First-principles data

Q: What does r²SCAN give for a configurationally random alloy of Al0.254Ni0.746 (No. 225)?
A: The mean atomic volume is 11.2 A^3/atom.

Task: estimate the r²SCAN+SOC result for ordered Hf0.5Ti1.5N (No. 74).
Answer: mean atomic volume 13.1 A^3/atom

Q: What does r²SCAN+rVV10 give for PbCdBr4 (I41/a)?
A: The mean atomic volume is 31.2 A^3/atom.

Task: estimate the r²SCAN result for Ti4TaAl5 (No. 123).
Answer: mean atomic volume 16.2 A^3/atom

Task: estimate the r²SCAN+U result for RbLiNpCl6 (P-31c).
Answer: mean atomic volume 32.1 A^3/atom

Task: estimate the r²SCAN result for HgZnCr2O8 (No. 164).
Answer: mean atomic volume 13.6 A^3/atom

Task: estimate the GGA-PBEsol result for Zr6C2O (No. 136).
Answer: mean atomic volume 16.3 A^3/atom

Task: estimate the r²SCAN result for Sr4Y4Mn2Fe3Zr3O24 (No. 9).
Answer: mean atomic volume 12.2 A^3/atom

Task: estimate the r²SCAN result for ordered SnAs0.8P0.2 (No. 139).
Answer: mean atomic volume 23.3 A^3/atom

Q: What does r²SCAN+rVV10 give for Rb2NbSCl5 (No. 107)?
A: The mean atomic volume is 27.3 A^3/atom.

Task: estimate the r²SCAN result for Sc5Zr2WN8 (C2/m).
Answer: mean atomic volume 11.2 A^3/atom

Q: What does rVV10 give for vanadium dioxide (No. 186)?
A: The mean atomic volume is 11.0 A^3/atom.
Experiment gives VO2 (P21/c) a volume of 9.84 Å³/atom (diffraction).

Q: What does r²SCAN give for Hf3C2N (P-3m1)?
A: The mean atomic volume is 12.2 A^3/atom.

Q: What does GGA-PBEsol give for Ti3S (R-3c)?
A: The mean atomic volume is 16.6 A^3/atom.

Q: What does r²SCAN give for Rh3ReAs4 (Pm) (+2% biaxial strain in the (001) plane)?
A: The mean atomic volume is 16.0 A^3/atom.

Q: What does r²SCANh give for Mg18Hg17AlS36 (C2)?
A: The mean atomic volume is 24.1 A^3/atom.

Task: estimate the r²SCAN+D3(BJ) result for rhombohedral antimony(III) telluride.
Answer: mean atomic volume 32.7 A^3/atom
Measurements on it find a volume of 31.97 Å³/atom (302 K, diffraction).

Task: estimate the r²SCAN result for HfTaGa (Fmmm).
Answer: mean atomic volume 17.9 A^3/atom

Task: estimate the r²SCAN result for hcp Fe (P63/mmc).
Answer: mean atomic volume 12.2 A^3/atom
In experiments on Fe (Im-3m), the volume is 11.70 Å³/atom (8 K, diffraction).

Task: estimate the PET-MAD-S 1.6 (machine-learned potential) result for ScZr2Ag3Al3 (No. 38).
Answer: mean atomic volume 18.7 A^3/atom

Task: estimate the r²SCAN result for Ba2CuO2(BO3) (No. 12).
Answer: mean atomic volume 16.2 A^3/atom

Q: What does r²SCAN give for BaZnIn3 (No. 107)?
A: The mean atomic volume is 27.4 A^3/atom.

Q: What does GGA-PBEsol give for Y5InN6 (No. 10)?
A: The mean atomic volume is 14.0 A^3/atom.

Q: What does BEEF-vdW give for FrBe2BO3F2 (R32) (-1% biaxial strain in the (0001) plane)?
A: The mean atomic volume is 14.7 A^3/atom.

Q: What does GGA-PBEsol give for Al5PtNi2 (No. 139)?
A: The mean atomic volume is 13.2 A^3/atom.

Task: estimate the r²SCAN result for W2Ru4PdBeB2 (No. 127) (no spin).
Answer: mean atomic volume 11.9 A^3/atom

Q: What does r²SCAN+rVV10 give for Cs2U2NpSe6 (No. 12)?
A: The mean atomic volume is 36.1 A^3/atom.

Q: What does r²SCAN give for Gd3ONSe2 (C2/m)?
A: The mean atomic volume is 21.4 A^3/atom.

Task: estimate the r²SCAN+rVV10 result for MgCdSeS (P3m1).
Answer: mean atomic volume 25.5 A^3/atom

Task: estimate the r²SCAN result for Y2Mn3CoSi4 (P-4m2) (remark: doubtful).
Answer: mean atomic volume 15.6 A^3/atom

Q: What does r²SCAN give for SrRh2Bi2 (No. 11)?
A: The mean atomic volume is 24.2 A^3/atom.

Task: estimate the HSE result for MgPt5P (No. 123).
Answer: mean atomic volume 15.1 A^3/atom